Simulation summary

[DFT (r2SCAN)] geikielite (MgTiO3), silver at the magnesium position (Ag_Mg), 1-in-8 replacement: total magnetic moment per cell = 1 Bohr magnetons, maximum spin magnetic moment on a single atom = 0.443 Bohr magnetons
[DFT (r2SCAN)] rhombohedral PtAgB (R-3m, No. 166): mean Bader effective charge QB of Pt = -0.56 e, mean Bader effective charge QB of Ag = 0.00 e, mean Bader effective charge QB of B = 0.56 e
[DFT (r2SCAN)] tetragonal ordered ScOCl0.5Br0.5 (P4mm, No. 99): average volume per atom = 18 A^3/atom
[r2SCAN+rVV10] monoclinic ordered Ta0.5Nb0.5S2 (Pm, No. 6): average volume per atom = 20 A^3/atom
[r2SCAN with HSE06 band edges] MgO (Fm-3m), Mn on Mg's site: (+2/+1) level relative to the valence band maximum = 2.14 eV, (+2/+1) level's depth below the conduction band minimum = 4.40 eV, (+1/0) level relative to the valence band maximum = 2.96 eV, donor ionization energy (+1/0) = 3.58 eV
[DFT (r2SCAN)] tetragonal CaZrFe4Si4 (P4/mmm, No. 123): Ca 3d PDOS at EF (states/eV/Ca atom) = 0.43, Zr 4d PDOS at EF (states/eV/Zr atom) = 0.51, Fe 3d PDOS at EF (states/eV/Fe atom) = 0.55, Si 3p PDOS at EF (states/eV/Si atom) = 0.22
[DFT (r2SCAN)] monoclinic ZrPO4 (Cm, No. 8), at T = 600 K: median mean free path of heat carriers = 12 nm, median phonon group velocity (heat-carrying modes) = 3.3 km/s, τ_median of heat-conducting phonons = 3.1 ps
[HISS] monoclinic HfV2SnS8 (Pm, No. 6), 2D form, 1-layer slab: maximum spin magnetic moment on a single atom = 1.106 Bohr magnetons
[DFT (r2SCAN)] orthorhombic Ca3Ni2Si7 (Cmmm, No. 65): hyperbolic bandwidth = 0.00 eV, absorptive part ε2 of the interband dielectric function averaged from 800 to 2500 nm = 31
[r2SCAN with HSE06 band edges] T-YNbO4, magnesium at the yttrium position (Mg_Y): (+2/+1) level relative to the valence band maximum = 0.85 eV, (+2/+1) level's depth below the conduction band minimum = 4.61 eV, (+1/-1) level relative to the valence band maximum = 1.10 eV, (+1/-1) level's depth below the conduction band minimum = 4.35 eV
[r2SCAN with HSE06 band edges] TiO2-II (Pbcn), Cr on Ti's site, in the growth that favours it most: energy of defect formation with the Fermi level at the gap centre = 0.27 eV
[r2SCAN+U] MnO (Pa-3): bulk modulus = 120 GPa [expt.: MnO (Fm-3m): bulk modulus = 144 GPa (powder, high-pressure X-ray diffraction)]
[DFT (PBEsol)] monoclinic ordered Ca2Mg0.5Zn0.5O3 (C2/m, No. 12): shear modulus (VRH average) = 65.52 GPa, Hill-averaged Young's modulus = 168.1 GPa, highest Γ-point phonon frequency of the simulation cell = 529.9 cm-1, alloy formation enthalpy from the P-3m1 parent compounds Ca2ZnO3 and Ca2MgO3 = 0.045 meV/atom, Poisson's ratio (Voigt–Reuss–Hill average) = 0.283, polycrystalline longitudinal sound velocity = 7.397 km/s
[r2SCAN+rVV10] orthorhombic BaICl (Pnma, No. 62): I NQCC (absolute value) = 118 MHz, highest I NQR frequency = 35.4 MHz, zz component of the Cl electric-field-gradient tensor in its principal axis system = 1.12 ×10²¹ V/m², EFG asymmetry parameter η at the Cl site = 0.10, Cl NQCC (absolute value) = 2.21 MHz, highest Cl NQR frequency = 1.11 MHz
[r2SCAN+rVV10] orthorhombic SbBr3 (Pnma, No. 62): mean Bader effective charge QB of Sb = 1.40 e, mean Bader effective charge QB of Br = -0.47 e
[hybrid DFT (HSE06)] tetragonal Ta2Si (I4/mcm, No. 140): density of states within about 0.2 eV of the Fermi energy = 0.380 states/eV per atom